Computed values

* InGa2AsP2 (space group I-4m2): PBEsol B$_{0}$ 73 GPa
* WMo2Se4S2 (space group P3m1): HSE06 with spin–orbit coupling intrinsic carrier concentration at 600 K 1.2e+15 cm⁻³, intrinsic carrier concentration at 900 K 8.4e+16 cm⁻³
* NaAlI4 (space group Pnma): G0W0@r2SCAN calculated G0W0 band gap 5.80 eV
* amorphous In75Zn25 oxide: r2SCAN+rVV10 (remark: a learned potential made the glass) minimum thermal conductivity κ$_{min}$ at 300 K from the Cahill model 0.88 W/m·K, Cahill-Pohl minimum thermal conductivity at high temperature 0.98 W/m·K, longitudinal acoustic velocity 4.94 km/s, shear wave velocity 2.45 km/s
* delafossite PdCoO$_{2}$, applied [1-100]–[0001] shear of +3.6%: PBEsol+DMFT calculated energy gap 0.00 eV; vs measured: unstrained PdCoO2 (R-3m): band gap = 0 eV (a metal, no gap)
* ZnIn6Ga (space group Amm2): r2SCAN intensity reflection coefficient at 450 nm 90 %, intensity reflection coefficient at 550 nm 90 %, intensity reflection coefficient at 633 nm 90 %, intensity reflection coefficient at 650 nm 90 %
* Sc2MgIr2 (space group Immm): r2SCAN maximum ρλ over the transport axes 20.4 ×10⁻¹⁶ Ω m²
* Ce$_{2}$PuHf$_{3}$N$_{6}$ (space group No. 12): r2SCAN ⟨V$_{Bader}$⟩(Ce) 17.6 Å³, ⟨V$_{Bader}$⟩(Pu) 18.2 Å³, ⟨V$_{Bader}$⟩(Hf) 10.9 Å³, ⟨V$_{Bader}$⟩(N) 12.6 Å³
* Sn6SiO8 (space group P63mc): r2SCAN energy above the hull (EAH) 45 meV atom⁻¹, atomization energy per atom 4.81 eV atom⁻¹, ρ$_{calc}$ 5.24 g/cm3, DFT+SOC formation energy -1.671 eV atom⁻¹
* Bi6TaO12 (space group R-3): r2SCAN Drude plasma frequency 1.46 eV, root-mean-square Fermi velocity 1.51 ×10⁵ m/s, λ × ρ$_{0}$ 40.0 ×10⁻¹⁶ Ω m², smallest principal plasma frequency 0.92 eV, maximum Drude plasma frequency 1.66 eV, ρ × λ (best axis) 32.1 ×10⁻¹⁶ Ω m²
* Sr2Pd2Al (space group Fdd2): r2SCAN ⟨V$_{Bader}$⟩(Sr) 20.6 Å³, ⟨V$_{Bader}$⟩(Pd) 31.6 Å³, ⟨V$_{Bader}$⟩(Al) 18.8 Å³
* Zr$_{3}$Rh$_{2}$IrZn$_{3}$ (space group No. 189): r2SCAN ε$_{2}$^inter(0.5 eV) 111, ε$_{2}$^inter(0.75 eV) 49, ε$_{2}$^inter(1 eV) 39, ε$_{2}$^inter(1.25 eV) 22, ε$_{2}$^inter(1.5 eV) 27, ε$_{2}$^inter(2 eV) 16